First-principles data

| formula | space group | system | method | remark | result | measured |
|---|---|---|---|---|---|---|
| MnNi9Si2 | P4/mmm | - | r²SCAN | - | field gradient Vzz (Mn) 0.68 ×10²¹ V/m²; field gradient's asymmetry (Mn) 0.00; quadrupole coupling size (Mn) 5.41 MHz; highest NQR line (Mn) 1.62 MHz; field gradient Vzz (Si) -0.10 ×10²¹ V/m²; field gradient's asymmetry (Si) 0.00 | - |
| Ba<sub>2</sub>LaSbO<sub>6</sub> | No. 148 | self-trapped hole | r²SCAN | - | trapping energy 0.60 eV; level above valence band 1.93 eV; distortion energy 1.33 eV | - |
| V5Se4 | I4/m | on the lattice of Cr5Se4 | PBEsol+DMFT | - | calculated band gap 0.0 eV | - |
| SrBiMnFeO<sub>6</sub> | No. 146 | temperature: 300 K | r²SCAN+U | - | lattice thermal conductivity (a) 2.7 W/(m K); lattice thermal conductivity (b) 2.7 W/(m K); lattice thermal conductivity (c) 2.8 W/(m K) | - |
| HoAgS<sub>2</sub> | No. 166 | - | r²SCAN+rVV10 | - | volume 21 Å³ per atom | HoAgS2 (P21): volume 21.78 Å³/atom (diffraction) |
| CdLaAuGa | F-43m | - | PBEsol | doubtful | mean Fermi velocity 8.395 10⁵ m/s | - |
| BiScSbO6 | P-31c | - | r²SCAN | - | unscreened plasma energy of free electrons 2.04 eV; least unscreened plasma energy over polarisations 1.74 eV; lowest plasmon 1.08 eV; width of clear window above plasmon 0.00 eV; sunlight absorbed by an opaque piece 78 %; daylight through a 10 nm film 70 % | - |
| Sc<sub>3</sub>HfCu<sub>2</sub> | No. 123 | - | r²SCAN | - | mean Bader basin volume (Sc) 12.4 Å³; mean Bader basin volume (Hf) 31.2 Å³; mean Bader basin volume (Cu) 22.9 Å³ | - |
| CrAs | No. 194 | - | r²SCAN | - | resistivity times mean free path along worst axis 38.5 ×10⁻¹⁶ Ω m² | - |
| La<sub>5</sub>NiZn<sub>4</sub> | No. 123 | - | r²SCAN | - | mean Bader basin volume (La) 25.0 Å³; mean Bader basin volume (Ni) 23.9 Å³; mean Bader basin volume (Zn) 26.6 Å³ | - |
| C49-TiSi<sub>2</sub>(010)/Si<sub>0.5</sub>Ge<sub>0.5</sub>(001) interface with Al substituted for Ge or Si | - | 1.62×10¹⁴ atoms/cm² | HSE06 | a nearly equal site gives another shift; an idealized interface; the same calculation in r2SCAN failed its lab check | segregation energy (from the interior of Si0.5Ge0.5) -1.07 eV; segregation energy (from the interior of C49-TiSi2) -0.28 eV; partition energy (inside C49-TiSi2 less inside Si0.5Ge0.5) -0.79 eV; shift of the electron barrier (doped less clean) 0.29 eV | - |
| MgAg<sub>2</sub>SiTeSe<sub>3</sub> | No. 8 | - | PBEsol0 | - | calculated smallest direct gap 2.138 eV | - |
| ZrTaSi | No. 62 | - | r²SCAN | - | shear modulus 99.6 GPa; Young's modulus 250 GPa; Poisson ratio 0.26; density 9.27 g/cm³; hydrostatic bulk modulus 170 GPa; universal anisotropy index 0.41 | - |
| Nb3Au | Pm-3n | - | r²SCAN | - | states at the Fermi level per eV per atom of its element (Nb 4d) 1.60; states at the Fermi level per eV per atom of its element (Au 5d) 0.31 | - |
| Sb(SeO<sub>3</sub>)F | No. 11 | holes | r²SCAN+SOC | - | Seebeck coefficient at 300 K (doping 1e+18 per cm³) 648 μV/K; Seebeck coefficient at 300 K (doping 1e+19 per cm³) 450 μV/K; Seebeck coefficient at 300 K (doping 1e+20 per cm³) 260 μV/K; Seebeck coefficient at 300 K (doping 1e+21 per cm³) 119 μV/K | - |
| Ba<sub>4</sub>Fe<sub>4</sub>O<sub>11</sub> | No. 1 | - | r²SCAN | not an altermagnet | spin polarisation of a current along its best direction 0.00 %; largest altermagnetic splitting 0.00 eV; mean altermagnetic splitting 0.000 eV | - |